Simulation summary

Formula; Space group; System; Functional; Remark; Result; measured
RbNa3TiS4; R3m; -; an optimally tuned hybrid with spin-orbit coupling; -; calculated band gap 5.4 eV; -
LiAgCrO4; I-4, tetragonal; -; DFT-PBE; -; "density 3.67 g/cm³; energy above competing phases 11 meV/atom; cohesive energy 4.53 eV/atom"; -
ErBrF2; P42/mnm; -; DFT-HSE06; 4f levels left out; calculated least direct gap 6.22 eV; -
rock-salt barium sulphide; -; pressure: 2 GPa; GW (G0W0@PBEsol); -; calculated smallest direct gap 3.383 eV; BaS (NaCl type, Fm-3m) at ambient pressure: smallest direct gap = 3.94 eV (single crystal, 2 K, direct gap at X point)
Y2O2S (yttrium oxide sulfide); P6_3/mmc, hexagonal; temperature: 300; DFT-r2SCAN; -; "lattice thermal conductivity in its best direction at 300 K by the Boltzmann equation in r2SCAN 17.23 W/(m K); mean lattice thermal conductivity with one isotope of each element at 300 K by the Boltzmann equation in r2SCAN 15.43 W/(m K); share of the heat-carrying phonons' scattering that is by four-phonon collisions at 300 K by the Boltzmann equation in r2SCAN 3 %; free path beyond which half of the heat is carried at 300 K by the Boltzmann equation in r2SCAN 46.0 nm"; -
O3-NaScO2; -; -; rev-vdW-DF2; -; formation energy -3.0 eV per atom; -
Cs3Fe4O8; P-4; -; r²SCAN+U; -; "largest atomic moment 3.65 μB; magnetisation 0.04 T; lead of parallel spins over the best other order -226 meV per magnetic atom"; -
Ta5B4C; Pmmn, orthorhombic; -; DFT-PBE; -; "density 14.00 g/cm³; energy above competing phases 18 meV/atom; cohesive energy 8.11 eV/atom; states at Fermi level 0.30 per eV per atom"; -
CrB2 (chromium diboride); P6_3/mmc, hexagonal; -; DFT-r2SCAN; -; "largest atomic moment 0.45 μB; magnetisation 0.00 T; size of the spin polarisation at Fermi level 0.0 %; lead of parallel spins over the best other order -2 meV per magnetic atom"; CrB2 (P6/mmm): ordered moment = 0.5 μB (for Cr, in a cycloidal order, by neutron scattering, on a very thin sample)
LuPt2Zn; Fm-3m; -; DFT-r2SCAN; -; "density 15.35 g/cm³; cohesive energy 5.23 eV/atom; states at Fermi level 0.45 per eV per atom"; -
tetragonal scheelite bismuth orthovanadate; -; -; DFT-HSE06; -; calculated band gap 3.2 eV; -
GeIBr; P3m1, trigonal; -; r²SCAN+rVV10; -; "density-of-states mass of the electrons 0.45 mₑ; electron mass in the lightest direction 0.28 mₑ; electron mass in the heaviest direction 1.44 mₑ; electrons' distance to the next band at their edge 0.74 eV; density-of-states mass of the holes 6.50 mₑ; hole mass in the lightest direction 1.25 mₑ"; -
LaAuGe; P63mc; +0.75% biaxial strain in the (0001) plane; DFT (LDA); -; "energy relative to the unstrained cell 1.046 meV/atom; mean in-plane stress, positive in tension 1.038 GPa"; -
InGaP2; P3m1, trigonal; P3m1 chemical order, 12% hetero-pairs; PBE+D3; doubtful: it includes the strain energy of another functional's geometry; energy relative to the P3m1 order with 25% unlike pairs 10.62 meV/atom; -
LiCaSBr; P4/nmm, tetragonal; -; DFT-r2SCAN; -; formation energy -2.1 eV per atom; -
Si3HfCN3; P4mm; -; DFT-PBEsol; -; lowest optical phonon at the zone centre (negative if imaginary) -123.7 cm⁻¹; -